First-principles data

r²SCAN gives trigonal InSi6 (P-3m1, no. 164) a volume of 21 Å³/atom.

r²SCAN gives tetragonal Sc2MgRh4In (P4/mmm, no. 123) a highest phonon energy of 40 meV.

r2SCAN+U+rVV10 shifted to the HSE06 gap predicts that orthorhombic (NH4)2TiF5 (Pnma, no. 62) has a refractive index at long wavelengths of 1.49, an electronic permittivity of 2.21, a refractive index at 589 nm of 1.50, a birefringence at long wavelengths of 0.040, a birefringence at 589 nm of 0.040 and a Abbe number of 69.

PBEsol gives monoclinic YAlTe3 (P21/m, no. 11) (remark: doubtful) a mean electron mass of 0.39 m_e.

r2SCAN shifted to the HSE06 gap predicts that LiPr(SO4)2 (P21/c) (remark: 4f levels left out) has an onset of direct absorption at 1 per μm of 7.35 eV, a calculated onset above band gap of 0.16 eV, an onset of direct absorption at 10 per μm of 7.86 eV, a direct absorption at 589 nm of 0.00 per μm and an efficiency of an ideal solar cell 0.5 μm thick by direct absorption of 0.0 %.

r²SCAN predicts that tetragonal NbVGa2 (P4/mmm, no. 123) has a states at the Fermi level of 0.42 per eV per atom.

r²SCAN predicts that orthorhombic ordered Cu3Sn0.5Si0.5 (Pmm2, no. 25) has an electrons per atom (filled shells, Cu 3d) of 9.8, a band centre from the Fermi level (filled shells, Cu 3d) of -3.49 eV, an electrons per atom (filled shells, Sn 5s) of 1.5, a band centre from the Fermi level (filled shells, Sn 5s) of -8.33 eV, an electrons per atom (filled shells, Sn 5p) of 3.4 and a band centre from the Fermi level (filled shells, Sn 5p) of -4.16 eV.

SOGGA gives orthorhombic Ti6WIr5 (Cmmm, no. 65) (remark: doubtful: it includes the strain energy of another functional's geometry) an energy of formation of -0.7 eV/atom.

a Pourbaix diagram (r2SCAN, with tabulated energies of ions and oxides) predicts that orthorhombic Lu3GeS2 (Immm, no. 71) (pH: 7) has a driving force to decompose in water at pH 7 and 1.23 V of 6.14 eV per atom, a share of its atoms other than O and H that dissolve or leave as gas at pH 7 and 1.23 V of 100 % and a volume of the solids with oxygen that it turns into at pH 7 and 1.23 V, over its own of 0.0.

r²SCAN predicts that tetragonal Ta2Ir2Au (P4/mbm, no. 127) has an interband ε2 (3 eV) of 19 and an interband ε2 (5 eV) of 15.

r²SCAN gives the (100) surface of LaPd6Bi (P4/mmm) (ending in LaPd2Bi over 4 Pd and, on the other side, ending in 4 Pd over LaPd2Bi) a mean surface energy of 1.20 J/m² and a mean tensile surface stress averaged over directions of 1.7 N/m.

r²SCAN predicts that HfNi15Zn4 (P4/mmm) has a site moments (Hf) of -0.06 μB.

HSE06 gives rhombohedral MgB9N (R-3m, no. 166) an electronic permittivity of 6.63, a refractive index of 2.58, a birefringence of 0.085, a reflectance below the gap of 0.194 and an electronic polarisability of 13.5 Å³ per formula unit.

r²SCAN predicts that orthorhombic Ir4Au2B3 (Amm2, no. 38) has a plasma frequency of 5.26 eV, a rms Fermi velocity of 6.55 ×10⁵ m/s, a resistivity times mean free path of 12.1 ×10⁻¹⁶ Ω m², a lowest plasma frequency of 2.70 eV, a highest plasma frequency of 6.28 eV and a resistivity times mean free path along best axis of 8.63 ×10⁻¹⁶ Ω m².

r2SCAN+rVV10 predicts that monoclinic RhPdBi6 (C2/m, no. 12) has a states at the Fermi level per eV per atom of its element (Rh 4d) of 0.57, a states at the Fermi level per eV per atom of its element (Pd 4d) of 0.31, a states at the Fermi level per eV per atom of its element (Bi 6s) of 0.068 and a states at the Fermi level per eV per atom of its element (Bi 6p) of 0.31.

PET-OMat-S+D3(BJ) (machine-learned potential) gives rhombohedral Cs5CuSb2 (R-3m, no. 166) a lowest optical phonon at the zone centre (negative if imaginary) of 30.58 cm⁻¹.